First-principles data

At the r²SCAN+rVV10 level, a Sb(0001) coating on β-gallia-type Ga2O3(100) shows an interface distance d_int of 3.20 angstrom.

According to DFT-r2SCAN, a neutral Ti vacancy in Hf4TiN4 [I4/m] (Ti-rich) has a formation energy without structural relaxation of 2.77 eV and a change in total magnetization of -0.5 μB.

At the DFT-r2SCAN level, Zn5Au7Ca [Imm2] shows an EFG Vzz (Ca) of 0.55 ×10²¹ V/m², a Ca quadrupolar asymmetry parameter ηQ of 0.75, an absolute value of eQV_zz/h at the calcium nucleus of 0.541 MHz and a highest nuclear quadrupole resonance frequency of calcium of 0.109 MHz.

According to DFT-r2SCAN, SnCdO2 [Pmn2_1] has a me* of 0.18 m_e.

At the DFT-r2SCAN level, ZnZr8C4 [I4/m] (remark: metallic, and in good metals electrons carry most of the heat) shows a Pugh's ratio B/G of 2.75, a longitudinal wave speed cL of 5.42 km s⁻¹, a transverse speed of sound of 2.68 km s⁻¹, a Debye velocity of 3.01 km s⁻¹, a T_Debye of 347 K and a lower limit of lattice thermal conductivity of 0.90 W m⁻¹ K⁻¹.

According to optB86b-vdW, NiAs-type ScTe [P6_3/mmc] (remark: doubtful) has a mean Fermi speed of 2.798 10⁵ m/s.

According to DFT-r2SCAN, V2AlLaO8 [P-3m1] has an E above hull of 39 meV/atom, a cohesion energy of 6.33 eV per atom and a ρ of 4.03 g/cm3.

At the r²SCAN+U level, VCdO3 [Pnma] shows a maximum local magnetic moment of 0.73 μB, a μ0M of 0.17 T and an energy change from FM to the most stable non-FM ordering of 1 meV per magnetic atom. In experiments on VCdO3 (Pnma), the net moment is 0.2 μB/atom (roughly, at 2 K, by SQUID magnetometry, on a polycrystal).

At the DFT-r2SCAN level, HfBi2SrO6 [R3] (external pressure of 9 GPa) (remark: without LO-TO splitting) shows a maximum zone-center phonon frequency (no LO-TO splitting) of 668 cm^-1.

At the MACE-MPA-0 (machine-learned potential) level, BiCaK [P4/nmm] shows a V/N of 39.8 Å3/atom.

At the r²SCAN+SOC level, Sn2ZnBeAs4 [I-4] (remark: The undoped crystal's own electrons and holes change the coefficient by 10 μV/K or more up to 10¹⁸ per cm³ at 900 K, and the second set's often at heavier doping and lower temperature too. Those values hang on the gap, and on giving electrons and holes the same relaxation time. r2SCAN usually makes a gap too narrow. HSE06 gives these bands a gap of 1.09 eV) shows an intrinsic Seebeck coefficient at 600 K of -275 uV/K and an intrinsic Seebeck coefficient at 900 K of -146 uV/K.

At the DFT-PBEsol level, a (11-20)-oriented GaZnZr4C2 surface [P-6m2] (4.9 Å slab) shows a density of states within about 0.2 eV of the Fermi energy of 0.874 states/eV per atom.

At the DFT-r2SCAN level, SrNb4O6 [P4/mmm] shows a Drude plasma energy of 3.1 eV, an rms electron speed at EF of 0.47 ×10⁶ m/s, a density of states at the Fermi level for both spins of 0.21 per eV per atom, an Eliashberg coupling constant λ of 0.35, an electron-phonon coupling parameter for transport of 0.37 and a median phonon energy weighted by α_tr²F(ω)/ω of 27 meV.

According to r²SCAN+U, PuCrTlO6 [P-31c] has an E above hull of 176 meV/atom and a ρ of 8.62 g/cm3.

At the DFT-r2SCAN level, Ga2Ir2Sc [P4/mbm] shows a number of 3d electrons per scandium atom in filled states of 1.8, a centroid of the occupied Sc 3d PDOS (EF = 0) of -2.42 eV, a number of 5d electrons per iridium atom in filled states of 8.1, a centroid of the occupied Ir 5d PDOS (EF = 0) of -3.14 eV, a number of 4s electrons per gallium atom in filled states of 1.0 and a centroid of the occupied Ga 4s PDOS (EF = 0) of -8.07 eV.

At the DFT-r2SCAN level, SmOF [R-3m] (at 600 K) shows a median mean free path of heat carriers of 12 nm, a median speed of heat-carrying phonons of 2.9 km s⁻¹ and a median lifetime of heat-carrying phonons of 4.2 ps.

At the DFT-r2SCAN level, SnNiHo [P-62m] shows a Ho 5d PDOS at EF (states/eV/Ho atom) of 0.36, a Ni 3d PDOS at EF (states/eV/Ni atom) of 0.31, a Sn 5s PDOS at EF (states/eV/Sn atom) of 0.023 and a Sn 5p PDOS at EF (states/eV/Sn atom) of 0.19.

At the DFT-r2SCAN level, Pd3La7 [P6_3mc] shows an Eliashberg coupling constant λ of 0.82, a share of the total EPC constant due to the three lowest-frequency phonon branches of 12 %, a superconducting critical temperature Tc of 3.0 K, a Tc^aniso of 2.9 K, a McMillan Tc of 3.2 K and an Allen–Dynes Tc of 3.3 K. In the lab, it shows a superconducting temperature of 1.45 K (from the heat capacity's jump, on a polycrystal).

At the HSE06+BSE level, KAsF6 [R-3] (uniaxially strained by +3% along [0001]) shows a lowest direct exciton binding energy of 3.644 eV, an energy of the lowest optically active exciton of 5.706 eV and an index of refraction n at a wavelength of 589 nm accounting for electron-hole attraction of 1.471.

According to r²SCAN+U, PuLi2Cs2O4 [C2/m] has a calculated energy band gap of 2.12 eV.

According to DFT-HSE06, tetragonal inverse spinel SnMg2O4 has a calculated Eg^dir of 4.85 eV, a calculated energy gap including spin-orbit interaction of 4.75 eV and a calculated minimum direct band gap with spin-orbit coupling of 4.85 eV.

According to r²SCAN+rVV10 with HSE06 band edges, an AlB2(0001)/Ga4GeO8(20-1) Schottky contact (remark: this method failed a lab check: a barrier's change between two metals on one substrate) has an electron Schottky barrier of -0.36 eV and a hole Schottky barrier of 4.60 eV.

According to r²SCAN with HSE06 band edges, a V_H center in KNa2O2H [I4mm] (remark: further charges may be stable) has a (0/-) charge transition level above the VBM of 1.76 eV and a (0/-) charge transition level below the CBM of 2.09 eV.

At the r²SCAN+rVV10 level, C16H8Cl2Cu2N4O2 [P-1] shows a minimum C–H interatomic distance of 1.08 angstrom, a minimum C–O interatomic distance of 1.24 angstrom, a minimum C–N interatomic distance of 1.35 angstrom, a minimum Cu–N interatomic distance of 1.90 angstrom and a minimum Cu–Cl interatomic distance of 2.23 angstrom.

At the r²SCAN0 level, In2AgCuSe4 [I-4] shows an E_mix (ref. CuInSe2 and AgInSe2, both I-42d) of 5.831 meV/atom.

At the r²SCAN+rVV10 level, ScAgFr2Br6 [Fm-3m] shows a Pugh's ratio B/G of 2.37, a longitudinal wave speed cL of 2.91 km s⁻¹, a transverse speed of sound of 1.52 km s⁻¹, a Debye velocity of 1.70 km s⁻¹, a T_Debye of 158 K and a lower limit of lattice thermal conductivity of 0.32 W m⁻¹ K⁻¹.

According to DFT-r2SCAN, Pd2CaSb [R-3m] has an absorptive part of the interband relative permittivity at 0.5 eV of 3.6, an absorptive part of the interband relative permittivity at 0.75 eV of 2.8, an absorptive part of the interband relative permittivity at 1 eV of 5.7, an absorptive part of the interband relative permittivity at 1.25 eV of 25, an absorptive part of the interband relative permittivity at 1.5 eV of 18 and an absorptive part of the interband relative permittivity at 2 eV of 8.0.

According to DFT-r2SCAN, Fe8Co2InSn [I4/mmm] has a lowest optical phonon frequency at Γ (imaginary shown as negative) of 95.23 cm^-1.

According to DFT-r2SCAN, PtV12Ge3 [Pmmm] has a number of 3d electrons per vanadium atom in filled states of 4.0, a centroid of the occupied V 3d PDOS (EF = 0) of -1.61 eV, a number of 5d electrons per platinum atom in filled states of 8.7, a centroid of the occupied Pt 5d PDOS (EF = 0) of -5.00 eV, a number of 4s electrons per germanium atom in filled states of 1.3 and a centroid of the occupied Ge 4s PDOS (EF = 0) of -9.71 eV.

According to DFT-r2SCAN, SnLi4Se4 [Pnma] has a r2SCAN gap without SOC of 2.11 eV.

At the r²SCAN+rVV10 level, C16H12Cl3FeN2O2 [P-1] shows an average QTAIM atomic volume of N of 12.4 Å³, an average QTAIM atomic volume of H of 6.4 Å³, an average QTAIM atomic volume of Fe of 8.5 Å³, an average QTAIM atomic volume of C of 9.4 Å³, an average QTAIM atomic volume of O of 13.5 Å³ and an average QTAIM atomic volume of Cl of 32.2 Å³.

According to DFT-r2SCAN, FeMn7 [Fm-3m] has a G of 70 GPa.